- K2PtI6 in P4/mnc: r2SCAN+rVV10 electron effective mass 0.74 electron masses
- In3B3AlAs7 in R3m: MACE-MPA-0 (machine-learned potential) (remark: without LO-TO splitting) highest zone-center phonon 489 cm⁻¹
- Cu5Sc5O13 in P1: r2SCAN meta-GGA electron mass (at 8° from [101]) 3.0 m_e, electron mass (at 19° from b) 6.2 m_e, electron mass (at 22° from [11−1]) 7.1 m_e
- Ba2BiO4 in P1, conduction-band electrons: r2SCAN + SOC (remark: The undoped crystal's own electrons and holes change the coefficient by 10 μV/K or more up to 10¹⁸ per cm³ at 300 K, up to 10¹⁹ at 600 K and up to 10²⁰ at 900 K, and the second set's often at heavier doping and lower temperature too. Those values hang on the gap, and on giving electrons and holes the same relaxation time. r2SCAN usually makes a gap too narrow. HSE06 gives these bands a gap of 0.59 eV) highest power factor over relaxation time (300 K) 15 ×10¹⁰ W/(m K² s), highest power factor over relaxation time (600 K) 33 ×10¹⁰ W/(m K² s), highest power factor over relaxation time (900 K) 46 ×10¹⁰ W/(m K² s)
- Zn2MnO3 in Cmc21: r2SCAN meta-GGA largest atomic moment 3.96 μB, magnetisation 0.00 T, lead of parallel spins over the best other order -51 meV per magnetic atom
- C13H7Cl3O2 in P-1: r2SCAN+rVV10 mean Bader charge (C) 0.19 e, mean Bader charge (H) 0.09 e, mean Bader charge (O) -1.20 e, mean Bader charge (Cl) -0.23 e
- GaAl7N8 in Cm: r2SCAN meta-GGA hole mass (at 2° from a) 0.45 m_e, hole mass (along b) 3.4 m_e, hole mass (at 2° from the normal to the ab plane) 3.5 m_e
- BaHf2F11 in Ibam: HSE06 hybrid DFT theoretical band gap 0.0 eV
- CdHg3Sb4As4 in R3m: DFT (PBEsol) density of states within about 0.4 eV of the Fermi level 0.360 states/eV per atom, highest zone-centre vibration of the computed cell 178.8 cm⁻¹, energy of mixing from HgSbAs and CdSbAs in the R3m structure 3.487 meV/atom
- HoHP4O12 in P21/c: r2SCAN meta-GGA shear modulus 31.4 GPa, Young's modulus 74.2 GPa, Poisson ratio 0.18, density 3.50 g/cm³, hydrostatic bulk modulus 37.0 GPa, universal anisotropy index 0.50
- NdB3O6 in C2/c, hydrogen interstitial defect (H_i), under the most favorable growth conditions for the defect: r2SCAN with HSE06 band edges formation energy with Fermi level at valence band top (charge +1) -1.70 eV, formation energy with Fermi level at valence band top (charge -1) 5.46 eV
- CaAuGa4 in Cmcm: r2SCAN meta-GGA nearest neighbours (Au–Ga) 2.56 Å, nearest neighbours (Ga–Ga) 2.69 Å, nearest neighbours (Ca–Ga) 2.87 Å
- NiAlCrO4 in P4122, T = 600 K: r2SCAN+U cubic forces at classical thermal displacements percent of harmonic 20, four phonon percent of heat carrying phonons scattering 5, tunnelling percent of conductivity 5
- RbCuBr2F in P21/m: r2SCAN+U+rVV10 energy above hull 49 meV/atom, density 4.46 g/cm³
- RuSe2 in C2/m: r2SCAN+rVV10 nearest neighbours (Ru–Se) 2.37 Å
- GaPSe2S2 in P1: r2SCAN+rVV10 and r2SCAN strongest infrared line 522 cm-1, strongest infrared line's intensity 399 km/mol, total infrared intensity 1864 km/mol, highest polar longitudinal frequency 547 cm-1
- Al2AsSb in Pmm2, Si substituting for Sb (site 1 of 2), 1 in 12: r2SCAN meta-GGA lattice constant a 4.154 Å, lattice constant b 12.61 Å, lattice constant c 5.892 Å, mean distance from the doped site to its 4 nearest neighbours 2.436 Å, change in volume per atom -1.125 %
- NbWGe2Si2 in C2/m: revTPSS density of states within about 0.2 eV of the Fermi level 0.260 states/eV per atom
- Lu2Ru0.25Ti1.75O7 in Fd-3m, random alloy: r2SCAN meta-GGA (remark: The cell didn't keep the structure that is given, since the atoms of one kind of site moved 0.18 Å together, so its values are those of a distorted form) mixing energy 3.1 meV/atom, interaction parameter 0.158 eV per shared site, net spin moment 0.00 μB/atom, density 7.53 g/cm³, volume above Vegard's law 0.6 %
- AgMnCr4Se8 in F-43m, at 300 K: r2SCAN meta-GGA frequency below which heat is carried (50%) 33 cm-1, frequency below which heat is carried (90%) 94 cm-1
- bcc SF6 in Im-3m: HSE06+D3 (remark: doubtful: two programs disagree under rev-vdW-DF2) volume 14 Å³ per atom; vs measured: SF6 (C2/m): volume 12.64 Å³/atom (diffraction)
- YAgIn in P-6m2: r2SCAN meta-GGA formation energy -0.5 eV per atom
- Mg5P8 in C2/m: r2SCAN shifted to the HSE06 gap refractive index at long wavelengths 3.20, electronic permittivity 10.3, refractive index at 589 nm 3.75, birefringence at long wavelengths 0.230, birefringence at 589 nm 0.306, onset of direct absorption at 1 per μm 2.13 eV
- ZnBe2Te3 in Imm2: DD-RSH-CAM with spin-orbit coupling theoretical excess of the least direct gap over the band gap by DD-RSH-CAM 0.52 eV